{"compound": "orthorhombic Sr12Ag2AlIn", "space_group": "#65", "method": "MACE-MPA-0 (machine-learned potential)", "enthalpy of formation [eV/atom]": -0.14}
{"compound": "magnesium oxide", "method": "r²SCAN+rVV10", "elastic stiffness constant C33 [GPa]": 321, "elastic stiffness constant C44 [GPa]": 157, "elastic stiffness constant C66 [GPa]": 157, "measured": "C44 = 156.1 GPa"}
{"compound": "tetragonal Tl4CdV5O15Cl", "space_group": "#75", "method": "r2SCAN meta-GGA", "shortest V–O distance [Å]": 1.58, "shortest Cd–O distance [Å]": 2.24, "shortest Cd–Cl distance [Å]": 2.59, "shortest Tl–O distance [Å]": 2.72}
{"compound": "Rb2KPuCl6", "space_group": "P21/c", "method": "r²SCAN+U", "calculated E_g (direct) [eV]": 2.07, "calculated electronic band gap E_g with SOC included [eV]": 1.83}
{"compound": "monoclinic CaFe3O(PO4)3", "space_group": "#11", "method": "r²SCAN+U", "VB effective density of states at 300 K [per cm³]": 4.1e+20, "energy separation to the next valence band of the same spin [eV]": 0.00, "depth of the opposite-spin valence-band top below the VBM [eV]": 0.03}
{"compound": "rhombohedral RbNaO", "space_group": "#166", "method": "r2SCAN meta-GGA", "orientation-averaged phonon thermal conductivity at 300 K [W/(m K)]": 1.754, "in-plane (⊥ c) lattice thermal conductivity at 300 K [W/(m K)]": 2.428, "orientation-averaged phonon thermal conductivity at 300 K for isotopically pure material [W/(m K)]": 1.756}
{"compound": "tetragonal Y5Ge2Bi", "space_group": "#140", "method": "r2SCAN meta-GGA", "calculated electronic band gap E_g with SOC included [eV]": 0.00}
{"compound": "monoclinic KAu2F7", "space_group": "#15", "method": "r2SCAN meta-GGA", "effective mass of holes at 15° to the ab-plane normal [mₑ]": 7.0, "hole effective mass along [010] [mₑ]": 7.2, "m_h at 15° to [100] [mₑ]": 33}
{"compound": "Cs2AgScBr6", "space_group": "Fm-3m", "method": "HSE06 hybrid DFT", "calculated E_g (direct) [eV]": 4.30, "calculated electronic band gap E_g with SOC included [eV]": 4.05}
{"compound": "triclinic YCuW2O8", "space_group": "#2", "method": "r2SCAN meta-GGA", "elastic stiffness constant C11 [GPa]": 173, "elastic stiffness constant C12 [GPa]": 96.5, "elastic stiffness constant C13 [GPa]": 53.0, "elastic stiffness constant C22 [GPa]": 243, "elastic stiffness constant C23 [GPa]": 82.4, "elastic stiffness constant C33 [GPa]": 112}
{"compound": "orthorhombic Ca2Au", "space_group": "#62", "method": "r2SCAN meta-GGA", "rigidity modulus [GPa]": 13.7, "Young's modulus [GPa]": 36.8, "Poisson's ratio σ": 0.34, "mass per unit volume [g/cc]": 5.36, "K [GPa]": 38.9, "universal elastic anisotropy (A_U)": 0.49}
{"compound": "Hf3TiO8", "space_group": "P-1", "system": "Hf vacancy, site 2i at 0.22 0.29 0.48", "method": "r²SCAN with HSE06 band edges", "no. of unpaired electrons for defect charge -4": 0.00}
{"compound": "Cs2Mn3Te4", "space_group": "Ibam", "system": "(001) surface, ending in half a plane of Cs over 2 Te, from the bulk band edges", "method": "r²SCAN+rVV10", "surface ionisation energy [eV]": 2.50}
{"compound": "orthorhombic Ba2MgP2", "space_group": "#72", "system": "T = 600 K", "method": "r²SCAN+rVV10", "a-axis lattice thermal conductivity of a single 100 nm grain [W/(m K)]": 0.78, "phonon thermal conductivity in the b direction inside one 100 nm grain [W/(m K)]": 0.70, "lattice thermal conductivity along the c axis within a single 100 nm grain [W/(m K)]": 1.3}
{"compound": "quadruple perovskite PrCu3Ru4O12", "method": "r²SCAN+U", "unscreened plasma frequency [eV]": 2.01, "Fermi velocity v_F (rms) [×10⁵ m/s]": 2.46, "ρ_0 × λ [×10⁻¹⁶ Ω m²]": 32.3, "degree of spin polarization of the current [%]": -100}
{"compound": "cubic tin", "space_group": "#221", "system": "NM calculation", "method": "r²SCAN+rVV10", "mean atomic volume [A^3/atom]": 28.1, "measured": "Sn (I41/amd): volume = 27.05 Å³/atom (diffraction)"}